Simulation summary

Y₂OSe₂ (space group Ibam, no. 72)
functional: DFT (r2SCAN)
principal component of the electric field gradient at the selenium site: -2.64 ×10²¹ V/m²
asymmetry parameter η of the Se EFG tensor: 0.77

C₁₅H₁₂N₄O₂ (space group P1̄, no. 2)
functional: r²SCAN+rVV10 shifted to the HSE06 gap
calculated absorption onset energy minus bandgap: 0.05 eV
lowest photon energy with direct absorption coefficient α_dir ≥ 10 μm⁻¹: 2.95 eV
optical absorption coefficient for vertical transitions at a wavelength of 589 nm: 0.00 per μm
photovoltaic efficiency limit of a 0.5 μm film from direct optical transitions: 5.2 %

LuBiO3 (space group Pnma)
functional: DFT (r2SCAN)
ion-clamped dielectric constant: 5.32
ε_ion: 26.8
optical index n: 2.31
n_max − n_min: 0.065
R (below E_g): 0.156
α_el: 10.1 Å³ per formula unit

rhombohedral perovskite KNbO₃
functional: DFT (r2SCAN)
largest component of the Pockels tensor: 40.4 pm/V
maximum electro-optic figure of merit n³r: 426 pm/V
maximum n³r/ε with ε along the applied field: 14.6 pm/V

ordered Mg₀.₅Zn₀.₅Zr₃ (space group P4/mmm, no. 123)
functional: DFT (r2SCAN)
interband contribution to ε_2 at 0.5 eV: 77
interband contribution to ε_2 at 0.75 eV: 61
interband contribution to ε_2 at 1 eV: 55
interband contribution to ε_2 at 1.25 eV: 44
interband contribution to ε_2 at 1.5 eV: 31
interband contribution to ε_2 at 2 eV: 21

Sc₃Y₂Al₂N₇ (space group R3̄m, no. 166)
functional: PET-OMat-S (machine-learned potential)
softest optical mode frequency at q = 0 (negative if unstable): 69.52 cm^-1

KAlAs₂O₇(11̄0) slab (space group P1̄, no. 2), 2 O termination above 2 O and Al, from the bulk band edges
functional: DFT (r2SCAN)
surface EA: 3.61 eV

CaGdTiTaO₇ (space group Imma, no. 74)
functional: DFT (r2SCAN)
maximum local moment m_max: 6.83 μB
magnetization: 0.00 T
min(E_non-FM) − E_FM: -1 meV per magnetic atom

CeNiAsH₂ (space group P6₃/mmc, no. 194)
functional: DFT (r2SCAN)
E_form: -0.82 eV atom⁻¹

TiSnS3 (space group Pnma)
functional: r²SCAN+SOC
remark: The undoped crystal's own electrons and holes change the coefficient by 10 μV/K or more up to 10¹⁹ per cm³ at 600 K and up to 10²⁰ at 900 K, and the second set's often at heavier doping and lower temperature too. Those values hang on the gap, and on giving electrons and holes the same relaxation time. r2SCAN usually makes a gap too narrow. HSE06 gives these bands a gap of 0.82 eV
σ_aa/τ at zero doping and T = 300 K: 0.0023 ×10¹⁸ per Ω m s
σ_aa/τ at zero doping and T = 600 K: 0.21 ×10¹⁸ per Ω m s
σ_aa/τ at zero doping and T = 900 K: 1.0 ×10¹⁸ per Ω m s
intrinsic b-axis conductivity per unit relaxation time (σ_b/τ) at T = 300 K: 0.0031 ×10¹⁸ per Ω m s
intrinsic b-axis conductivity per unit relaxation time (σ_b/τ) at T = 600 K: 0.35 ×10¹⁸ per Ω m s
intrinsic b-axis conductivity per unit relaxation time (σ_b/τ) at T = 900 K: 2.1 ×10¹⁸ per Ω m s

Cu₂GaBSe₄ (space group I4̄, no. 82), T = 600 K
functional: DFT (r2SCAN)
κ_L along a in a single 100 nm grain: 1.6 W/(m·K)
b-axis κ_ph within one 100 nm crystallite: 1.6 W/(m·K)
c-axis lattice thermal conductivity of a single 100 nm grain: 1.6 W/(m·K)

Bi₂TlO₄F (space group C2/m, no. 12)
functional: r²SCAN+D3(BJ)
ε_s: 38.1

Sc₂Mn₄Si₅ (space group Ibam, no. 72)
functional: DFT (r2SCAN)
Sc 3d contribution to N(E_F) in states per eV per Sc atom: 0.41
Mn 3d contribution to N(E_F) in states per eV per Mn atom: 0.50
Si 3p contribution to N(E_F) in states per eV per Si atom: 0.12

Cs₂HgSiF₆ (space group Fm3̄m, no. 225)
functional: hybrid DFT (HSE06)
calculated energy gap: 5.61 eV

tetradymite-type Sb₂Te₂Se, F_Se
functional: DD-RSH-CAM
remark: further charges may be stable
ε(1+/0) − E_v: 0.21 eV
E_c − ε(1+/0): 0.00 eV

ZnSb₂H₄F₁₆ (space group P1̄, no. 2)
functional: r²SCAN+rVV10
conduction-band effective mass: 0.82 mₑ

Ag₂ZnIn₂S₅ (space group Cm, no. 8), Mg_In, Wyckoff site 2a, x = 0.81, y = 0, z = 0.8
functional: r²SCAN with HSE06 band edges
ε(0/1−) − E_v: 0.11 eV
E_c − ε(0/1−): 1.13 eV

Cu₆NbVTe₈ (space group P4̄2m, no. 111), N_Te, defect on 4n (0.25, 0.25, 0.37), at its most favourable allowed chemical potentials
functional: r²SCAN+rVV10 with HSE06 band edges
energy of defect formation with the Fermi level at the gap centre: 2.07 eV

Na₂PbNiO₄ (space group Pbcm, no. 57)
functional: r²SCAN+U
shear modulus: 52 GPa
E: 135 GPa

ScTaRu₂ (space group P4/mmm, no. 123), Mössbauer hyperfine parameters of 99Ru
functional: DFT (r2SCAN)
Ru isomer shift relative to Ru metal: -0.06 mm/s
Ru quadrupole coupling constant: 0.05 mm/s
principal component of the electric field gradient at the ruthenium site: 0.64 ×10²¹ V/m²
asymmetry parameter η of the Ru EFG tensor: 0.00

YCuMgSe₃ (space group P2₁/m, no. 11)
functional: DFT (r2SCAN)
NN Cu–Se separation: 2.45 Å
NN Mg–Se separation: 2.67 Å
NN Y–Se separation: 2.88 Å

Sc₅Pd₄Si₆ (space group Immm, no. 71)
functional: r²SCAN+rVV10
volume per atom: 16.5 Å3/atom
observed: volume = 16.50 Å³/atom (293 K, diffraction)

ordered ZnGe₀.₅Si₀.₅N₂ (space group I4̄, no. 82), T = 600 K
functional: DFT (r2SCAN)
κ_L along a in a single 100 nm grain: 9.6 W/(m·K)
b-axis κ_ph within one 100 nm crystallite: 9.6 W/(m·K)
c-axis lattice thermal conductivity of a single 100 nm grain: 9.2 W/(m·K)

Li₂V(CO₃)₂ (space group P2₁/c, no. 14)
functional: hybrid DFT (HSE06)
highest V on-site moment magnitude within atom-centered spheres: 2.27 μB